When BaAg2As4 (Fddd, #70) (using the BaAg2P4 cell parameters) is calculated with r2SCAN, the density of states N(E) averaged over approximately EF ± 0.4 eV is 0.079 states/eV per atom.

We ran r2SCAN on CaYAg10 (Pmmm, #47) and found that its shortest Ag–Ag distance is 2.74 Å, its distance between the nearest yttrium and silver atoms is 3.16 Å and its distance between the nearest calcium and silver atoms is 3.21 Å.

We ran r2SCAN on AgBi2Se3F (P21/m) and found that its rigidity modulus is 15.6 GPa, its Young modulus is 43.0 GPa, its negative ratio of transverse to axial strain is 0.38, its D_calc is 7.51 g/cm^3, its K is 58.2 GPa and its universal elastic anisotropy index is 0.44.

When the interface of BaTiO3 with Ca0.5Pb0.5Hf0.5Ti0.5O3 grown on GdScO3(001) is calculated with a dielectric-dependent hybrid + spin-orbit coupling (remark: this method failed a lab check: barrier for electrons), the band offset CBM(Ca0.5Pb0.5Hf0.5Ti0.5O3) − CBM(BaTiO3) is 0.954 eV.

When MnC2N2S2 (C2/m) is measured, the band gap is 4.2 eV (powder, diffuse reflectance). When MnC2N2S2 (C2/m, #12) (120° spiral spin structure) is calculated with HSE06+D3(BJ), the theoretical Eg is 3.6 eV.

When C13H14OS (P-1) is calculated with r2SCAN+rVV10, the average Bader volume per C atom is 9.7 Å³, the average Bader volume per H atom is 6.6 Å³, the average Bader volume per O atom is 14.1 Å³ and the average Bader volume per S atom is 31.8 Å³.

When a film of LaPb3 (100) [Pm-3m] on Ti (0001) [P63/mmc] is calculated with r2SCAN+rVV10, the interfacial work of separation is 2.66 J m⁻², the minimum interfacial distance is 2.84 Å and the work function difference (LaPb3 minus Ti) is -0.56 eV.

When a H_i center in AgCu4I5 (I-4, #82) is calculated with the study of a defect (r2SCAN, against HSE06's band edges), the defect formation energy at mid-gap under the most favorable growth conditions is 1.32 eV.

When Li2CrCl4 (C2/c, #15) is calculated with r2SCAN+U shifted to the HSE06 gap, the long-wavelength refractive index is 1.70, the electronic part of the relative permittivity (εel) is 2.89, the 589 nm refractive index is 1.72, the birefringence Δn at long wavelengths is 0.043, the birefringence at 589 nm is 0.044 and the Abbe number (νd) is 41.

We ran r2SCAN+rVV10 on the 121Sb Mössbauer spectrum of Ca5Au2Sb5 (C2/m) and found that its site-averaged isomer shift δIS (rel. to InSb) is 0.37 mm/s.

When KRbLaYTe4 (P2/m) is calculated with r2SCAN+D3(BJ)-ATM, the volume is 38 A^3/atom.

We ran r2SCAN on Ca2Pd9As3 (C2/c, #15) and found that its Vzz(Ca) is 1.26 ×10²¹ V/m², its EFG asymmetry (Ca) is 0.66, its size of the Ca NMR quadrupolar coupling CQ is 1.24 MHz and its maximum calcium nuclear quadrupole resonance (NQR) frequency is 0.253 MHz.

We ran r2SCAN + spin-orbit coupling on PtSnS4 (C2/m, #12) and found that its σ/τ (undoped, best-conducting axis, 900 K) is 0.0042 ×10¹⁸ per Ω m s, its undoped σ/τ along the second-best conducting axis at 900 K is 0.0021 ×10¹⁸ per Ω m s and its undoped electrical conductivity over relaxation time along the third principal axis at 900 K is 0.0014 ×10¹⁸ per Ω m s.

We ran r2SCAN on Au2Ag3 (R-3m) and found that its min. optical phonon freq. at Γ (imag. as negative) is 30.73 cm⁻¹.

We ran r2SCAN on ordered In0.75Al0.25Sb (Pmm2, #25) and found that its frequency of the highest optical mode at Γ in the computed cell is 303.3 cm⁻¹.

When holes in SiO2 (C2221) is calculated with r2SCAN + spin-orbit coupling, the absolute Seebeck coefficient S(T = 900 K) at doping level N = 1e+18 cm⁻³ is 819 μV K⁻¹, the absolute Seebeck coefficient S(T = 900 K) at doping level N = 1e+19 cm⁻³ is 621 μV K⁻¹, the absolute Seebeck coefficient S(T = 900 K) at doping level N = 1e+20 cm⁻³ is 423 μV K⁻¹ and the absolute Seebeck coefficient S(T = 900 K) at doping level N = 1e+21 cm⁻³ is 228 μV K⁻¹.

When Au3Ga2Te4 (C2/c) is calculated with r2SCAN+rVV10, the ωp is 1.35 eV, the Fermi-surface rms average of vF is 3.97 ×10⁵ m/s, the ρλ is 117 ×10⁻¹⁶ Ω m², the ħω_p,min is 0.53 eV, the maximum plasma frequency is 2.17 eV and the ρλ along the most favorable axis is 48.3 ×10⁻¹⁶ Ω m².

We ran r2SCAN on Ti8V2Co (C2/m, #12) and found that its maximum integrated spin magnetization within an atomic sphere is 1.78 μB.

When Ba4OSe3 (R-3m, #166) is calculated with r2SCAN (remark: without LO-TO splitting), the highest Γ-point phonon frequency is 272 cm⁻¹.

We ran r2SCAN on NbGa3 (I4/mmm) and found that its unscreened free-electron (Drude) plasma energy is 2.15 eV, its smallest eigenvalue of the unscreened plasma frequency tensor is 2.08 eV, its lowest volume plasmon energy Ep is 15.92 eV, its solar absorptance of an opaque sample is 48 %, its VLT (10 nm film) is 18 % and its hyperbolic bandwidth is 0.00 eV.

We ran r2SCAN on CaPtAs2O8 (C2/m, #12) and found that its formation enthalpy is -1.5 eV atom⁻¹.

We ran r2SCAN on RhIn3 (Pnma) and found that its ε2^inter(3 eV) is 17 and its ε2^inter(5 eV) is 8.8.

We ran HISS on ZnBe3Te4 (P-43m, #215) and found that its theoretical HISS band gap is 2.98 eV and its theoretical HISS minimum direct gap minus fundamental gap is 0.00 eV.

When GaAl4N2P3 (I-4m2, #119) (under uniaxial strain of -0.5% in the [001] direction) is calculated with HSE06, the volume is 16 A^3/atom.

When a film of La2O3 (110) [Ia-3] on GaP (110) [F-43m] is calculated with r2SCAN+rVV10, the interfacial work of separation is 1.41 J m⁻², the minimum interfacial distance is 1.91 Å and the interface dipole potential is -3.30 eV.

We ran r2SCAN+rVV10 on La4InSb2 (I-42d, #122) and found that its 5d-projected electron count per La site in the occupied bands is 2.1, its normalized first moment of the occupied La 5d projected density of states about EF is -1.91 eV, its 4f-projected electron count per La site in the occupied bands is 0.1, its normalized first moment of the occupied La 4f projected density of states about EF is -1.47 eV, its 5s-projected electron count per In site in the occupied bands is 1.2 and its normalized first moment of the occupied In 5s projected density of states about EF is -5.25 eV.

We ran r2SCAN on K4MgCdSn2 (P-6m2, #187) and found that its density of states at the Fermi level is 0.012 per eV per atom.

We ran r2SCAN on Sc2Ag2Al (Cmmm, #65) and found that its avg. Bader charge (Sc) is 1.42 e, its avg. Bader charge (Ag) is -1.10 e and its avg. Bader charge (Al) is -0.65 e.

When Sr3Ni2O5 (Immm) is calculated with r2SCAN+U, the rms atomic displacement of strontium per Cartesian direction at 298 K is 0.069 Å, the rms atomic displacement of nickel per Cartesian direction at 298 K is 0.061 Å and the rms atomic displacement of oxygen per Cartesian direction at 298 K is 0.082 Å.

We ran HSE06 on BaAg6F12 (R-3m) and found that its theoretical lowest direct bandgap is 0.55 eV and its theoretical band gap with SOC is 0.24 eV.

When LaRuPO (P4/nmm, #129) is calculated with r2SCAN, the wavelength of the reflectance dip is 500 nm and the reflectance at the dip is 36 %.

When Sc4TeS2 (Cmcm, #63) is calculated with r2SCAN, the volume is 20 A^3/atom.